Calculated properties

C8H7SbO2 in P2_1; r2SCAN+rVV10; theoretical Eg (direct) 2.432 eV
ScBi3Sb2Te9 in P3m1, uniaxial strain ∥ [11-20]: +0.5%; HSE06+D3; theoretical Eg (direct) 0.641 eV; total energy per atom referenced to zero strain 0.160 meV atom⁻¹; uniaxial stress (+ tensile, − compressive) 0.288 GPa
AlBrI2 in P-1, external pressure of 4 GPa; SCAN0; theoretical Eg (direct) 4.620 eV
YTaN2O in Ima2; hybrid DFT (HSE06); theoretical Eg (direct) 2.276 eV; vs expt.: YTaN2O (alloy, Pnma): band gap = 2.1 eV (diffuse reflectance)
AgBiF4 in Pmn2_1; AM05; theoretical Eg (direct) 2.201 eV
BaPdS2 in Cmcm, -3% equibiaxial strain in (001); PBE0; theoretical Eg (direct) 2.424 eV
Al3PSb2 in Imm2; hybrid DFT (HSE06); theoretical Eg (direct) 1.476 eV
C5H5Br5 in P2_1/c; HSE06+D3(BJ); theoretical Eg (direct) 4.978 eV
hexagonal perovskite BaNiO3, +2% biaxial strain parallel to (0001), zero out-of-plane strain; M06-SX; theoretical Eg (direct) 3.797 eV
Sc3In2AlN6 in Amm2; DFT (r2SCAN); theoretical Eg (direct) 1.287 eV
BaBiSe3 in C2/m; hybrid DFT (HSE06); theoretical Eg (direct) 1.534 eV
NaLaTiO4 in P4/nmm; GW (G₀W₀@r2SCAN); theoretical Eg (direct) 4.814 eV
BaAuSeF in P4/nmm; revPBE0; theoretical Eg (direct) 2.040 eV
Cd6SeTe5 in Pmm2; TASK; theoretical Eg (direct) 1.773 eV
Pb2Zr3O8 in C2/m, +1.5% biaxial strain parallel to (010), zero out-of-plane strain; hybrid DFT (HSE06); theoretical Eg (direct) 4.744 eV; total energy per atom referenced to zero strain 2.340 meV atom⁻¹; average in-plane stress (tensile positive) 1.842 GPa
RuAl2 in Fddd, +1% biaxial strain in the (100) plane; rev-vdW-DF2 (remark: doubtful: the gap is so narrow that the bands may be crossed or inverted); theoretical Eg (direct) 1.163 eV